Computed values

Formula & Space group & System & Functional & Remark & Result & lab value \\
\hline
Al$_{4}$Pt$_{15}$Mn & P4/mmm & - & r2SCAN & - & formation energy -0.68 eV/atom & - \\
triclinic AuI$_{5}$Mo$_{3}$Se & P$\bar{1}$ & no spin & r2SCAN & - & density 4.93 g/cm³; cohesive energy 3.34 eV/atom & - \\
rutile ZnF2 & P42/mnm & +1% biaxial strain in the (001) plane & PBEsol & - & lowest optical phonon at the zone centre (negative if imaginary) 64.95 cm⁻¹; mean lattice thermal conductivity at 300 K 7.329 W/(m K); lattice thermal conductivity across the c axis at 300 K 6.347 W/(m K); lattice thermal conductivity along the c axis at 300 K 9.293 W/(m K); mean lattice thermal conductivity at 300 K with a single isotope of each element 7.402 W/(m K) & - \\
WVN$_{2}$ & Imm2 & - & PBEsol & - & lowest optical phonon at the zone centre (negative if imaginary) 246.5 cm⁻¹; electron-phonon coupling constant λ 0.394; electrons' mean free path at 300 K 6.849 nm & - \\
CuZr2NbSe6 & R-3 & - & r²SCAN+rVV10 & - & largest atomic moment 0.67 μB; magnetisation 0.00 T; size of the spin polarisation at Fermi level 0.0 %; lead of parallel spins over the best other order -22 meV per magnetic atom & - \\
tungsten dichloride dioxide & Pmc2$_{1}$ & - & r²SCAN+D4 & - & net magnetic moment 0.00 μB/atom & - \\
NaKCl$_{2}$ & I4$_{1}$/amd & - & r²SCAN+rVV10 & - & formation energy -2.19 eV/atom & - \\
α-YSF & P4/nmm & - & HSE06 & - & net magnetic moment 0.00 μB/atom & - \\
cesium sodium yttrium chloride & Fm-3m & - & PBEsol & - & Poisson's ratio (Hill average) 0.268; longitudinal speed of sound in a polycrystal 3.335 km/s; transverse speed of sound in a polycrystal 1.876 km/s; elastic Debye temperature 199.5 K & - \\
ScTi4S4 & Cm & - & r2SCAN & the magnetic order is undecided & largest atomic moment 0.54 μB; magnetisation 0.07 T; size of the spin polarisation at Fermi level 6 %; lead of parallel spins over the best other order 3 meV per magnetic atom & - \\
cubic AgTlCs$_{2}$Cl$_{6}$ & - & - & r2SCAN & - & density 4.40 g/cm³; energy above competing phases -26 meV/atom; cohesive energy 2.90 eV/atom & - \\
Rh$_{3}$Te$_{4}$ & C2/m & - & r²SCAN+rVV10 & - & formation energy -0.43 eV/atom & - \\
TiSbI$_{3}$Br$_{4}$ & P6$_{3}$mc & - & HSE06 & - & calculated band gap 2.35 eV & - \\
HfGe & Cmcm & - & r2SCAN & - & formation energy -0.67 eV/atom & - \\
Pd$_{3}$Sc & Pm-3m & on the lattice of YPd3 & PET-OMAD-S (machine-learned potential) & - & shear modulus (Hill average) 47.17 GPa; Young's modulus (Hill average) 123.3 GPa; elastic constant C11 150.4 GPa; elastic constant C12 85.05 GPa; elastic constant C44 60.32 GPa; Poisson's ratio (Hill average) 0.308 & - \\
tellurium monoiodide & C2/m & - & r²SCAN+D4, averaged at 300 K & - & mean hole mass 0.57 mₑ & - \\
CsZnP & P63/mmc & - & PBE & - & density 4.37 g/cm³; cohesive energy 2.18 eV/atom & - \\
rutile titanium dioxide & P4$_{2}$/mnm & - & GW (G₀W₀@PBE) & - & calculated band gap 3.06 eV & band gap 3.1 eV (rutile, bulk) \\
aluminum nitride & - & - & PBEsol & - & calculated band gap 4.08 eV & band gap 6.2 eV (2H, 300 K) \\
A15 Zr3Sn & Pm-3n & - & PBEsol & - & formation energy -0.42 eV/atom & - \\
CaSrNCl & R-3m & - & r²SCAN+rVV10 & - & energy above competing phases 18 meV/atom & - \\
solid solution of 20 mol% GaSe in InSe, Cd-doped at a level of 10^20.2 cm⁻³, after growth at 650 °C with anion share 1 & - & - & r²SCAN & - & log10 of the holes per cm³ 19.19; log10 of the compensating charge per cm³ 19.75; log10 of the solubility per cm³ 17.49; supersaturation 0.693 eV & - \\
rhodochrosite (MnCO3) & R-3c & - & r²SCAN+U+rVV10 & - & formation energy -1.84 eV/atom & formation enthalpy -889.3 kJ/mol (rhodochrosite, 298 K) \\
hafnium titanate & P2/c & - & r2SCAN & - & static dielectric constant 37.5 & HfTiO4 (alloy, Pbcn): static permittivity 33 (293 K, dielectric measurement at 1 kHz) \\